Simulation summary

formula & space group & system & theory & remark & result & experiment \\
\hline
anti-CdCl2-type Cs$_{2}$O & - & - & GW (G₀W₀@r2SCAN) & - & calculated direct band gap 2.99 eV; QP weight at the VBM 0.69; Z$_{CBM}$ 0.82; calculated SOC-corrected band gap 2.44 eV; calculated spin-orbit-corrected direct band-gap energy 2.97 eV & smallest direct gap 2.2 eV (powder, 4.2 K, optical absorption), band gap 2.1 eV (n-type, approximate) \\
TlHF$_{2}$ & I4/mcm & - & HSE06 & - & calculated direct band gap 4.69 eV; calculated SOC-corrected band gap 4.45 eV; calculated spin-orbit-corrected direct band-gap energy 4.47 eV & - \\
CoSb$_{2}$F$_{8}$ & C2/m & - & HSE06 & - & calculated direct band gap 4.56 eV; calculated SOC-corrected band gap 4.54 eV & - \\
Rb$_{2}$HgMnCl$_{6}$ & Fm-3m & - & HSE06 & - & calculated direct band gap 1.74 eV; calculated SOC-corrected band gap 1.72 eV & - \\
FeGa$_{2}$F$_{9}$ & P-3m1 & - & HSE06 & - & calculated direct band gap 5.36 eV & - \\
Li$_{6}$CuCl$_{8}$ & I4/mmm & - & HSE06 & - & calculated direct band gap 2.34 eV & - \\
BNH$_{3}$F$_{3}$ & Pbca & - & HSE06 & - & calculated direct band gap 10.09 eV; calculated SOC-corrected band gap 10.09 eV & - \\
KDy(SO4)2·H2O & P21/c & - & r²SCAN & 4f levels left out & calculated direct band gap 6.47 eV & - \\
Mg$_{2}$SiO$_{4}$ & Imma & - & HSE06 & - & calculated direct band gap 6.27 eV; theoretical density 3.44 g/cm3; signed distance to the hull of all other phases (positive above) 58 meV atom⁻¹ & Mg2SiO4 (forsterite, Pnma): band gap 8.7 eV (300 K, normal-incidence specular reflectance); Mg2SiO4 (olivine, Pnma): density 3.217 g/cm³ \\
Ba$_{3}$MoS$_{6}$ & Cm & - & r²SCAN & - & calculated direct band gap 0.25 eV & - \\
PaCCl & C2/m & - & HSE06 & - & calculated direct band gap 0.79 eV & - \\
Bi$_{6}$ThO$_{12}$ & P1 & - & r2SCANh & - & calculated direct band gap 2.70 eV; calculated SOC-corrected band gap 2.57 eV; theoretical density 9.24 g/cm3; signed distance to the hull of all other phases (positive above) 43 meV atom⁻¹ & - \\
IrSe2 & Pnma & on the r2SCAN structure & B3LYP & - & calculated direct band gap 1.42 eV & - \\
Ba$_{6}$PtTi$_{5}$O$_{18}$ & P3m1 & - & HSE06 & - & calculated direct band gap 3.70 eV; calculated SOC-corrected band gap 3.37 eV; calculated spin-orbit-corrected direct band-gap energy 3.54 eV & - \\
KAgAlF6 & C2 & - & HSE06 & - & calculated direct band gap 2.66 eV & - \\
Ag$_{2}$Ni$_{3}$F$_{8}$ & C2/m & - & HSE06 & - & calculated direct band gap 4.24 eV & - \\
CaY2S4 & Fd-3m & - & HSE06 & - & calculated direct band gap 3.51 eV; calculated SOC-corrected band gap 3.48 eV & - \\
LiRhZrO$_{4}$ & Imma & - & HSE06 & - & calculated direct band gap 3.03 eV; calculated SOC-corrected band gap 3.04 eV & - \\
CsHf$_{2}$Br$_{9}$ & P2/c & - & HSE06 & - & calculated direct band gap 4.24 eV; calculated SOC-corrected band gap 4.03 eV; calculated spin-orbit-corrected direct band-gap energy 4.10 eV & - \\
SrGa$_{2}$As$_{2}$O & P6$_{3}$mc & - & r2SCANh & - & calculated direct band gap 1.99 eV; theoretical density 5.11 g/cm3 & - \\
Sr$_{3}$Sb$_{2}$O$_{8}$ & R-3m & - & HSE06 & - & calculated direct band gap 4.52 eV & - \\
Ca$_{3}$SiO$_{4}$Br$_{2}$ & P-1 & - & r²SCAN & - & calculated direct band gap 5.17 eV & - \\
Rb2Zn3GeP4 & C222 & - & HSE06 & - & calculated direct band gap 0.81 eV; calculated SOC-corrected band gap 0.80 eV & - \\
Bi$_{2}$Cu$_{2}$Al$_{2}$S$_{3}$Cl$_{8}$ & P6$_{3}$/m & - & HSE06 & - & calculated direct band gap 2.27 eV; calculated SOC-corrected band gap 1.55 eV; calculated spin-orbit-corrected direct band-gap energy 1.55 eV & - \\
scheelite-type YVO4 & I41/a & - & r2SCAN+rVV10 & - & calculated direct band gap 3.17 eV & YVO4 (I41/amd): optical gap 4.0 eV (absorption edge, approximate) \\
Mn2NbO3(PO4) & Cm & - & HSE06 & - & calculated direct band gap 4.13 eV & - \\
YBi$_{2}$O$_{4}$F & P4/mmm & - & HSE06 & - & calculated direct band gap 2.54 eV; calculated SOC-corrected band gap 2.17 eV; calculated spin-orbit-corrected direct band-gap energy 2.38 eV & - \\
RbGeSbO$_{5}$ & Pna2$_{1}$ & - & r²SCAN & - & calculated direct band gap 3.20 eV; calculated SOC-corrected band gap 3.21 eV & - \\
AgCrO$_{4}$ & P2$_{1}$/c & - & HSE06 & - & calculated direct band gap 1.56 eV & - \\
AgBeAsO4 & I-4 & - & r²SCAN & - & calculated direct band gap 2.75 eV & - \\
Na$_{2}$Ca$_{3}$HfO$_{6}$ & C2/m & - & HSE06 & - & calculated direct band gap 5.91 eV; calculated SOC-corrected band gap 5.64 eV; calculated spin-orbit-corrected direct band-gap energy 5.90 eV & - \\
CsK$_{2}$HgF$_{6}$ & P2$_{1}$/c & - & r²SCAN & - & calculated direct band gap 0.47 eV; calculated SOC-corrected band gap 0.50 eV & - \\